crystal & space group & system & method & remark & result & measured \\
\hline
C7H5F2NO2 & #19 & - & HSE & - & calculated direct gap E_g^dir 4.92 eV; calculated band gap including spin-orbit coupling 4.86 eV & - \\
C9H16O4 & C2/c & - & HSE & - & calculated direct gap E_g^dir 7.00 eV; calculated band gap including spin-orbit coupling 6.97 eV & - \\
caesium metaphosphate & #62 & - & HSE & - & calculated direct gap E_g^dir 6.59 eV; density 3.45 g/cm3; energy above the convex hull of competing phases -65 meV atom⁻¹ & - \\
barium molybdate(VI) & #141 & - & GW (G₀W₀@r2SCAN) & - & calculated direct gap E_g^dir 6.67 eV; quasiparticle weight at the valence band maximum 0.76; Z(CBM) 0.82; calculated band gap including spin-orbit coupling 6.62 eV; calculated smallest same-k valence-to-conduction gap with SOC 6.67 eV & BaMoO4 (scheelite, I41/a): optical gap 4.47 eV (powder, ball-milled 30 min at 850 rpm, crystallite size 27 nm, UV-Vis absorption) \\
Cs3TlHg2Br8 & #164 & - & HSE & - & calculated direct gap E_g^dir 3.05 eV; calculated band gap including spin-orbit coupling 2.42 eV; calculated smallest same-k valence-to-conduction gap with SOC 2.98 eV & - \\
PbSc2S4 & #62 & - & HSE & - & calculated direct gap E_g^dir 2.61 eV; calculated band gap including spin-orbit coupling 2.19 eV & - \\
CuSnTeO6 & #15 & - & HSE & - & calculated direct gap E_g^dir 3.49 eV; calculated band gap including spin-orbit coupling 3.34 eV & - \\
Sr2GeTe2S2 & #11 & - & HSE & - & calculated direct gap E_g^dir 1.40 eV & - \\
Na2HF & #166 & - & HSE & - & calculated direct gap E_g^dir 6.23 eV; calculated band gap including spin-orbit coupling 4.78 eV & - \\
terbium oxide telluride & #139 & - & HSE & 4f levels left out & calculated direct gap E_g^dir 2.97 eV & - \\
CaZrTeO6 & #149 & - & HSE & - & calculated direct gap E_g^dir 4.76 eV; calculated band gap including spin-orbit coupling 4.57 eV; calculated smallest same-k valence-to-conduction gap with SOC 4.76 eV & - \\
V4MoSe10 & #160 & - & HSE & - & calculated direct gap E_g^dir 0.48 eV & - \\
Li2CaNpS4 & #119 & - & HSE & - & calculated direct gap E_g^dir 2.35 eV & - \\
rhombohedral bismuth(III) iodide & - & on the r2SCAN+rVV10 structure & G₀W₀@r2SCAN, plus r2SCAN's shift by spin-orbit coupling & - & calculated direct gap E_g^dir 2.41 eV & smallest direct gap 1.96 eV (single crystal, spectroscopic ellipsometry) \\
C9H11Cl2NO2 & #12 & - & HSE & - & calculated direct gap E_g^dir 6.17 eV; calculated band gap including spin-orbit coupling 6.15 eV & - \\
Na2GeTeO6 & #163 & - & HSE & - & calculated direct gap E_g^dir 4.94 eV; calculated band gap including spin-orbit coupling 4.87 eV & - \\
indium sesquitelluride & #44 & on the r2SCAN+rVV10 structure & G₀W₀@r2SCAN & - & calculated direct gap E_g^dir 1.18 eV & In2Te3 (F-43m): smallest direct gap 1.14 eV (298 K) \\
C9H20N2O4 & #4 & - & HSE & - & calculated direct gap E_g^dir 6.80 eV; calculated band gap including spin-orbit coupling 6.75 eV & - \\
BaAs2 & #7 & - & GW (G₀W₀@r2SCAN) & - & calculated direct gap E_g^dir 0.95 eV; quasiparticle weight at the valence band maximum 0.74; Z(CBM) 0.76; calculated band gap including spin-orbit coupling 0.92 eV; calculated smallest same-k valence-to-conduction gap with SOC 0.92 eV & - \\
Rb2AgAuBr6 & I4/mmm & - & HSE & - & calculated direct gap E_g^dir 0.83 eV; calculated band gap including spin-orbit coupling 0.73 eV; calculated smallest same-k valence-to-conduction gap with SOC 0.86 eV & - \\
CdCr2SeS3 & #44 & - & HSE & - & calculated direct gap E_g^dir 1.90 eV & - \\
NdTb3S6 & P21/m & - & HSE & 4f levels left out & calculated direct gap E_g^dir 1.81 eV & - \\
MgCdS2 & #31 & - & r²SCAN & - & calculated direct gap E_g^dir 2.34 eV & - \\
Li2UV2S6 & #12 & - & HSE & - & calculated direct gap E_g^dir 1.13 eV & - \\